First-principles data

Ba2BiTaO6 in R-3, at 6 GPa / evGW0@PBEsol / calculated smallest direct gap: 3.594 eV / median energy of the optical transitions: 8.422 eV [experiment: Ba2BiTaO6 (R-3): band gap = 3.2 eV (film, 40 nm, optical absorption)]
GaCuGe2O6 in R3 / DFT (PBEsol) / density of states within about 0.2 eV of the Fermi level: 0.485 states/eV per atom / shear modulus (Hill average): 65.09 GPa / Young's modulus (Hill average): 174.0 GPa / elastic constant C11: 354.5 GPa / elastic constant C12: 154.2 GPa / elastic constant C13: 93.60 GPa
cobalt digermanide in Cmce, +1.5% biaxial strain in the (100) plane / PET-MAD-S 1.6 (machine-learned potential) / volume: 14.3 Å³ per atom
intermetallic Fe5Ga in Cmmm / r2SCAN meta-GGA / energy of formation: -0.07 eV per atom
VNbO5 in P4/nmm, +1.5% uniaxial strain along [100], other dimensions held / HSE06+D3(BJ) / calculated band gap: 2.75 eV
lanthanum copper antimonide (La3Cu3Sb4) in I-43d, CB electrons / HSE06+SOC / highest power factor over relaxation time (300 K): 3.8 ×10¹⁰ W/(m K² s) / highest power factor over relaxation time (600 K): 10 ×10¹⁰ W/(m K² s) / highest power factor over relaxation time (900 K): 18 ×10¹⁰ W/(m K² s)
SbAs5 in Cm / DFT (PBEsol) / volume: 22.4 Å³ per atom
C12H10Cl3N2Sb in P-1 / HSE06 hybrid DFT / calculated least direct gap: 2.73 eV / calculated band gap with spin-orbit coupling: 2.67 eV / calculated least direct gap with spin-orbit coupling: 2.73 eV